HSE06 run on K3FeO4 (I4/mmm) finished: volume = 17.9 Å³ per atom [observed: K3FeO4 (Pnma): volume 17.15 Å³/atom (diffraction)]
r²SCAN run on Ba2RhPtIn4 (Amm2) finished: resistivity times mean free path along worst axis = 23.9 ×10⁻¹⁶ Ω m²
r2SCAN+rVV10 and r2SCAN run on gamma-diindium triselenide (No. 169) finished: strongest Raman line = 147 cm-1, strongest Raman line percent of area = 46, strongest Raman line efficiency = 4800 ×10⁻⁹ per cm per sr, total Raman efficiency = 10000 ×10⁻⁹ per cm per sr, mean electronic permittivity = 6.81 [observed: In2Se3 (phase not stated): electronic permittivity 9.53]
PBEsol+D3 run on strontium stannate (No. 63), +1.6% uniaxial strain along [100] finished: energy relative to the unstrained cell = 2.983 meV/atom, uniaxial stress, positive in tension = 4.508 GPa
r2SCAN+U run on ZnNi12O6(OH)10F4 (No. 12) finished: density = 5.01 g/cm³, energy above competing phases = 19 meV/atom
r2SCAN+rVV10 run on Ti(10-10)/Nb3B4(001) junction finished: work of separation = 4.75 J/m², shortest distance across = 2.56 Å, contact potential = -0.0810 eV
PBEsol run on TiRuIrPt (No. 47) finished: lowest optical phonon at the zone centre (negative if imaginary) = 112.0 cm⁻¹, electron-phonon coupling constant λ = 0.486, electrons' mean free path at 300 K = 5.876 nm
r²SCAN run on X1-lutetium orthosilicate finished: electrons per atom (filled shells, O 2p) = 5.0, band centre from the valence band top (filled shells, O 2p) = -2.37 eV